Calculated properties

cubic perovskite strontium lithium hydride, element: H, temperature: 600, vacancies: 2
functional: PET-MAD corrected by r²SCAN, by classical dynamics
log10 of H's tracer diffusion coefficient (or its upper limit) at 600 K with 2% of its sites empty, in dynamics under a potential corrected by DFT: -6.39 cm²/s
log ionic conductivity of H (or its upper limit) at 600 K with 2% of its sites empty: -1.04 log₁₀ of S/cm
activation energy of H's diffusion with 2% of its sites empty, in dynamics under a potential corrected by DFT: 0.35 eV

AgCsBr₂ (Cmcm)
functional: optB86b-vdW
volume: 33.2 Å³/atom
expt.: volume 33.86 Å³/atom (diffraction)

Au₃Mo (Fm3̄m)
functional: WC
remark: not the ground state; doubtful: it includes the strain energy of another functional's geometry
energy of mixing from Mo and Au in the Im-3m structure: 341.3 meV/atom

Ni₂CoMo (I4/mmm)
functional: phonons alone in PBEsol, at 300 K
mean free path of electrons at 300 K: 4.6 nm

MgSnO2 (P-4m2), on the lattice of MgZnO2
functional: PBE
density of states within about 0.2 eV of the Fermi level: 0.138 states/eV per atom

AlB₅N₆ (P31m)
functional: PBEsol
density: 3.486 g/cm³
mean distance to the nearest neighbour: 1.588 Å
lattice constant a: 4.592 Å
lattice constant c: 4.305 Å
mean distance from Al to its 4 nearest neighbours: 1.834 Å
mean distance from B to its 4 nearest neighbours: 1.585 Å

zinc silicon nitride (R3̄m), +3% strain applied along the [11̄00] axis
functional: PBEsol
lattice constant c: 14.82 Å
density: 5.805 g/cm³
mean distance to the nearest neighbour: 1.976 Å
shortest distance from Si to its first shell of neighbours: 1.908 Å
longest distance from Si to its first shell of neighbours: 1.971 Å
mean transverse strain: -0.562 %

zinc-blende GaN (F-43m)
functional: vdW-DF2
computed band gap: 1.11 eV
expt.: band gap 3.23 eV (cubic, 300 K)

CsAuBr2Cl (I4/mmm)
functional: r²SCAN+rVV10
volume: 31.9 Å³/atom

beta-cristobalite silica (I4̄2d), -1% strain applied along the [001] axis
functional: PBEsol
volume: 15.3 Å³/atom
expt.: unstrained SiO2 (P3221): volume 12.54 Å³/atom (diffraction)

Bi₂Ni₂Ac (P4/nmm)
functional: r2SCAN
formation energy: -0.42 eV/atom

Ga₄As₂Se₃ (Imm2)
functional: HSE06
computed band gap: 1.43 eV